Q: What does r2SCAN+rVV10 give for SrCl2 (110) [Fm-3m] on a ScAlN2 (110) [Pmc21] [wurtzite (10-10)] substrate?
A: The work of interfacial separation is 1.50 J/m^2, the minimum distance across the interface d_min is 2.43 Å and the interface dipole potential step ΔV is 0.0315 eV.

Q: What does DFT-PBEsol give for γ-GeSe4Sr2 (-0.75% biaxial strain parallel to (001))?
A: The cell volume per atom is 27.9 Å^3/atom.
Experimentally, unstrained GeSe4Sr2 (Ama2) has a volume of 28.70 Å³/atom (diffraction).

Q: What does DFT (r2SCAN) give for HLiO6V2 (space group C2/c)?
A: The energy above the convex hull is 41 meV/atom, the energy of cohesion is 5.28 eV atom⁻¹ and the theoretical density is 2.82 g/cm^3.

Task: estimate the r2SCAN with HSE06 band edges result for LaPt2 on β-Ga2O3(100) (remark: this method failed its lab check).
Answer: n-type Schottky barrier 0.19 eV and p-type Schottky barrier 4.00 eV

Q: What does DFT (r2SCAN) give for Ca2WSeO8 (space group P2/c) (+2.25% uniaxial strain along [100])?
A: The cell volume per atom is 12.9 Å^3/atom.

Q: What does r2SCAN+rVV10 give for BiPtSr (space group Pnma)?
A: The mean Sr Bader volume is 18.9 Å³, the mean Pt Bader volume is 29.5 Å³ and the mean Bi Bader volume is 28.4 Å³.

Q: What does DFT-PBEsol give for a substitutional Ti impurity at the Mg site (Ti_Mg) in magnesium orthogermanate (space group I41/amd) (1/8 substitution) (remark: doubtful: the moment doesn't fit the electron count, so bands are partly filled on this k-mesh)?
A: The net magnetic moment of the simulation cell (spin only) is 0.765 μ_B and the largest single-site spin moment (m_max) is 0.674 μ_B.

Task: estimate the r2SCAN with HSE06 band edges result for a substitutional Nb impurity at the Ti site (Nb_Ti) in calcium titanosilicate (space group C2/c) (remark: further charges may be stable).
Answer: ZPL position for hole capture by a center of charge 0 3.79 eV, relaxation energy E_rel (hole capture, initial charge 0) 0.95 eV, average phonon energy for hole capture in charge state 0 96 meV, lower bound on the Huang–Rhys factor S for hole capture in charge state 0 9.9 and PL peak position for radiative hole capture by the 0 charge state 2.84 eV

Q: What does hybrid DFT (HSE06) give for Cr2Cs2N2O15U (space group P-1)?
A: The calculated E_gap is 3.96 eV.

Task: estimate the r2SCAN+rVV10 result for Pd7Se4 (110) [P21212] on a Cd (0001) [P63/mmc] substrate.
Answer: work of interfacial separation 1.80 J/m^2 and minimum distance across the interface d_min 2.61 Å

Q: What does DFT (r2SCAN) give for GeSi3TaW (space group P4mm) (+0.8% biaxial strain parallel to (100))?
A: The lowest zone-center optical phonon frequency (negative if imaginary) is 136.6 1/cm.

Q: What does r2SCAN+rVV10 give for Cu (111) in contact with ScN (001) (remark: this method failed its lab check)?
A: The work of separation (WoS) is 1.59 J/m^2, the adhesion energy Wad (capped at twice the metal's surface energy) is 1.59 J/m^2 and the Young's contact angle is 98 degrees.

Q: What does r2SCAN+U+rVV10 give for C2H6MnO6S (space group Fddd)?
A: The me* is 2.20 m0.

Task: estimate the AMSET without the carriers' screening of phonons (r2SCAN's bands fitted to HSE06's, with spin-orbit coupling) result for BaS6Sn5 (space group Pmn21) (temperature: 600, bands: hse06, carriers: holes, doping: 19).
Answer: AMSET-calculated hole mobility μh at 600 K 2 cm² V⁻¹ s⁻¹, μh (AMSET, 600 K, second-best axis) 3 cm² V⁻¹ s⁻¹, POP share of the total hole scattering rate at 600 K (pure crystal) 95 %, hole POP scattering rate at 600 K (undoped crystal) 439.3 per ps, AMSET carrier mobility at a p-type doping level of 10¹⁹ cm⁻³ and T = 600 K 2 cm² V⁻¹ s⁻¹ and hole conductivity σp from AMSET (10¹⁹ holes/cm³, 600 K) 4 S/cm

Task: estimate the DFT (r2SCAN) result for ordered Mg0.5Zn0.5Ga3 (space group P4/mmm).
Answer: cell volume per atom 18.6 Å^3/atom

Task: estimate the LDA+U result for CeO6Ti2 (space group P-31m).
Answer: me* 3.62 m0